{"compound": "orthorhombic As2Na2Pd", "space_group": "Cmcm, orthorhombic", "method": "hybrid DFT (HSE06)", "theoretical band gap [eV]": 0.81}
{"compound": "monoclinic TlBO2 (thallium metaborate)", "space_group": "P21, monoclinic", "method": "a learned potential, which relaxed it where DFT didn't", "volume, as a learned potential alone relaxes it [Å³ per atom]": 16.61, "formation energy, as a learned potential alone relaxes it [eV per atom]": -1.945, "energy above rivals, as a learned potential alone relaxes it [meV per atom]": 53}
{"compound": "hexagonal BiZr", "space_group": "P63/mmc, hexagonal", "method": "DFT-PBE", "density [g/cm³]": 9.02, "energy above competing phases [meV/atom]": 92, "cohesive energy [eV/atom]": 4.67, "states at Fermi level [per eV per atom]": 0.68}
{"compound": "KNi4Sb2", "space_group": "R-3m", "system": "compare: mixture", "method": "RPBE against the same mixture", "energy in RPBE above the mixture of its competing phases [meV per atom]": -19}
{"compound": "melilite-type Ba2CuGe2O7", "method": "DFT (r2SCAN)", "volume [Å³/atom]": 16.4}
{"compound": "cubic Pt2SnY", "space_group": "Fm-3m, cubic", "method": "DFT (r2SCAN)", "net magnetic moment [μB/atom]": 0.00}
{"compound": "tetragonal Be2CuGaTe4", "space_group": "I-42m, tetragonal", "method": "HSE06+D3", "net magnetic moment [μB/atom]": 0.00}
{"compound": "hexagonal IrNi4Re3", "space_group": "P-6m2, hexagonal", "method": "DFT (r2SCAN)", "largest atomic moment [μB]": 0.42, "magnetisation [T]": 0.21, "size of the spin polarisation at Fermi level [%]": 28, "lead of parallel spins over the best other order [meV per magnetic atom]": 5}
{"compound": "Ce3Co2Pd2P4", "space_group": "Immm", "method": "DFT (r2SCAN)", "largest atomic moment [μB]": 1.13, "magnetisation [T]": 0.08, "size of the spin polarisation at Fermi level [%]": 28}
{"compound": "tetragonal GaInSe4Tl2", "space_group": "I-42m, tetragonal", "method": "PET-MAD-S 1.6 (machine-learned potential)", "transverse speed of sound in a polycrystal [km/s]": 1.366, "elastic Debye temperature [K]": 150.0}
{"compound": "tetragonal scheelite INaO4", "system": "(001) in-plane biaxial strain of +3%", "method": "DFT-PBE", "static dielectric constant": 11.1, "measured": "unstrained INaO4 (scheelite structure, I41/a): static permittivity 6.3 (polycrystal, 298 K)"}
{"compound": "anatase-type ZrO2", "space_group": "I41/amd", "method": "DFT-PBEsol", "volume [Å³/atom]": 14.2, "measured": "ZrO2 (P21/c): volume 11.70 Å³/atom (diffraction)"}
{"compound": "trigonal GeI2La2Pt", "space_group": "P3m1, trigonal", "method": "r2SCAN+D4", "density [g/cm³]": 6.77, "energy above competing phases [meV/atom]": -85}
{"compound": "Sr-åkermanite (strontium magnesium disilicate)", "space_group": "P-421m, tetragonal", "method": "an estimate of Ce³⁺'s light (PBEsol ΔSCF and a learned potential's force constants, scaled to measurement)", "estimated energy of Ce³⁺'s 5d-4f emission [eV]": 3.46}
{"compound": "rhombohedral CPVW", "space_group": "R3m, rhombohedral", "method": "LAK", "volume [Å³/atom]": 12.3}
{"compound": "cubic Al8Au3Pt", "space_group": "Pm-3m, cubic", "method": "DFT (r2SCAN)", "formation energy [eV/atom]": -0.61}
{"compound": "triclinic AlNi2O6Sr", "space_group": "P-1, triclinic", "method": "DFT (r2SCAN)", "density [g/cm³]": 4.51, "energy above competing phases [meV/atom]": 5, "cohesive energy [eV/atom]": 5.24}
{"compound": "Ti2Mg", "space_group": "P63/mmc", "system": "on the lattice of Ti2Ga", "method": "DFT-PBE", "remark": "doubtful", "largest spin moment on one atom [μB]": 0.247}
{"compound": "cubic CuLi2Sb", "space_group": "F-43m, cubic", "system": "-1% [111] uniaxial strain", "method": "PET-OMat-S (machine-learned potential)", "mean lattice thermal conductivity at 300 K [W/(m K)]": 2.792, "lattice thermal conductivity across the c axis at 300 K [W/(m K)]": 2.697, "lattice thermal conductivity along the c axis at 300 K [W/(m K)]": 2.982, "mean lattice thermal conductivity at 300 K with a single isotope of each element [W/(m K)]": 2.810}
{"compound": "cubic boron nitride", "system": "(001) in-plane biaxial strain of -1%", "method": "HSE06@PBE", "theoretical band gap [eV]": 5.74, "measured": "unstrained BN (cubic, F-43m): band gap 6.4 eV"}
{"compound": "antifluorite potassium hexachloroplatinate", "method": "DFT-PBEsol", "remark": "without LO-TO splitting", "highest zone-center phonon frequency [cm-1]": 345, "measured": "highest zone-centre phonon 346 cm⁻¹ (cubic, powder, Raman and INS)"}
{"compound": "hexagonal FI2La", "space_group": "P63/mmc, hexagonal", "method": "Boltzmann equation in r2SCAN+D4", "mean lattice thermal conductivity at 300 K by the Boltzmann equation in r2SCAN [W/(m K)]": 2.84}
{"compound": "tetragonal GeRu2Zn", "space_group": "P4/mmm, tetragonal", "method": "DFT (r2SCAN)", "theoretical band gap [eV]": 0.00}
{"compound": "cubic CRh3Sc", "space_group": "Pm-3m, cubic", "method": "DFT (r2SCAN)", "net magnetic moment [μB/atom]": 0.00}
{"compound": "monoclinic Mn(HCO3)2 (manganese(II) bicarbonate)", "space_group": "C2/c, monoclinic", "method": "r2SCAN+U+rVV10", "density [g/cm³]": 2.99}
{"compound": "triclinic Al2Cr2S5", "space_group": "P1, triclinic", "method": "DFT (r2SCAN)", "lead of parallel spins over the best other order [meV per magnetic atom]": -57}
{"compound": "orthorhombic Br2F2LiSb", "space_group": "Pmn21, orthorhombic", "method": "DFT (LDA)", "hole mass (harmonic mean over directions) [m_e]": 1.383}
{"compound": "CsOH·2H2O", "space_group": "P4mm", "method": "DFT (r2SCAN)", "theoretical band gap [eV]": 5.27}
{"compound": "orthorhombic CuGaK2P2", "space_group": "Pnma, orthorhombic", "method": "r2SCAN+rVV10", "formation energy [eV/atom]": -0.51}
{"compound": "monoclinic As2BaInRb", "space_group": "C2/m, monoclinic", "method": "DFT (r2SCAN)", "least direct gap in r2SCAN, from whose bands the model starts [eV]": 1.51}
{"compound": "MgInAlF6", "space_group": "F-43m", "method": "hybrid DFT (HSE06)", "theoretical band gap [eV]": 4.75}
{"compound": "rhombohedral Co2CuO3", "space_group": "R-3m, rhombohedral", "method": "r2SCAN+U", "largest atomic moment [μB]": 2.40, "magnetisation [T]": 0.91, "size of the spin polarisation at Fermi level [%]": 100, "lead of parallel spins over the best other order [meV per magnetic atom]": 9}